Task: give the experimental result for YHg3 (Ni3Sn type, P63/mmc, Z = 2).
Answer: unit-cell volume 179.4 Å³

Task: give the experimental result for Zr11Sb18 (I-42d, Z = 4, 293 K, diffraction).
Answer: unit-cell volume 2753 Å³

Task: give the experimental result for KIr4O8 (I4/m, Z = 2, 110 K, diffraction).
Answer: unit-cell volume 318.1 Å³

Task: give the experimental result for Ba2InTaO6 (Fm-3m, 40 atoms per cell).
Answer: unit-cell volume 568 Å³

Q: What unit-cell volume has been measured for CuBr (sphalerite, F-43m, 8 atoms per cell, shock-synthesized, metastable contracted cell)?
A: 179.7 Å³.

Task: give the experimental result for SrMn2Sb2 (trigonal CaAl2Si2-type, P-3m1, Z = 1, 300 K, hexagonal setting, powder XRD).
Answer: unit-cell volume 141.4 Å³

Q: What unit-cell volume has been measured for H4C3SN2O3 (C2/c, Z = 8, 293 K, diffraction)?
A: 1057 Å³.

Task: give the experimental result for SbPd2 (Cmc21, 24 atoms per cell, powder X-ray diffraction).
Answer: unit-cell volume 408.7 Å³

Task: give the experimental result for KClO4 (cubic, F-43m, 24 atoms per cell, high-temperature phase above 299.5 C).
Answer: unit-cell volume 416.8 Å³

Task: give the experimental result for SrH3C3O7 (P21/c, Z = 4, diffraction).
Answer: unit-cell volume 613.2 Å³

Q: What unit-cell volume has been measured for CuAgPO4 (Pbca, 56 atoms per cell, diffraction)?
A: 673.6 Å³.

Task: give the experimental result for PbFe12O19 (M-type hexagonal ferrite, P63/mmc, 64 atoms per cell).
Answer: unit-cell volume 688.6 Å³

Task: give the experimental result for KLaTe2 (R-3m, hexagonal axes, Z = 3, diffraction).
Answer: unit-cell volume 460.3 Å³

Q: What unit-cell volume has been measured for P2H9C2NO6 (P-1, Z = 2, 296 K, diffraction)?
A: 360.6 Å³.

Q: What unit-cell volume has been measured for Li2AgSn (Fm-3m, Z = 4, diffraction)?
A: 282.9 Å³.

Q: What unit-cell volume has been measured for Mn3GaC (Pm-3m, 5 atoms per cell, 295 K)?
A: 59.05 Å³.

Q: What unit-cell volume has been measured for LaNiC2 (orthorhombic Amm2, Amm2, Z = 2, powder XRD)?
A: 112.1 Å³.

Q: What unit-cell volume has been measured for La3Re2O9 (P-1, Z = 2, diffraction)?
A: 386.6 Å³.

Q: What unit-cell volume has been measured for FeSb2O4 (P42/mbc, Z = 4)?
A: 438.8 Å³.

Task: give the experimental result for K3AgO2 (P212121, 96 atoms per cell, diffraction).
Answer: unit-cell volume 2039 Å³

Q: What unit-cell volume has been measured for ZrC (Fm-3m, 8 atoms per cell)?
A: 103.3 Å³.

Task: give the experimental result for Ta (bcc, Im-3m, 2 atoms per cell).
Answer: unit-cell volume 35.81 Å³

Task: give the experimental result for Li3SbS3 (Pna21, 28 atoms per cell, single crystal, 293 K, single-crystal X-ray diffraction).
Answer: unit-cell volume 545.8 Å³

Task: give the experimental result for Tl2GePbS4 (P21/c, 32 atoms per cell, diffraction).
Answer: unit-cell volume 850.4 Å³

Task: give the experimental result for Pr2Sn2O7 (pyrochlore, Fd-3m, Z = 8).
Answer: unit-cell volume 1192 Å³

Q: What unit-cell volume has been measured for Sr2TaAlO6 (Fm-3m, Z = 4, polycrystal)?
A: 473.6 Å³.

Task: give the experimental result for EuHg (CsCl type, Pm-3m, 2 atoms per cell, 298 K).
Answer: unit-cell volume 58.41 Å³

Task: give the experimental result for K2ThF6 (β1, hexagonal, P-62m, 9 atoms per cell).
Answer: unit-cell volume 142.4 Å³

Task: give the experimental result for Fe2O3 (R-3c, hexagonal axes, Z = 6, powder XRD).
Answer: unit-cell volume 301.6 Å³

Q: What unit-cell volume has been measured for PuFe2 (Fd-3m, Z = 8)?
A: 365.5 Å³.

Q: What unit-cell volume has been measured for NaH3C3N3O3Cl (P63/mmc, Z = 2, synchrotron powder X-ray diffraction)?
A: 325.2 Å³.

Task: give the experimental result for GaP (cubic, F-43m, 8 atoms per cell, 77 K).
Answer: unit-cell volume 161.6 Å³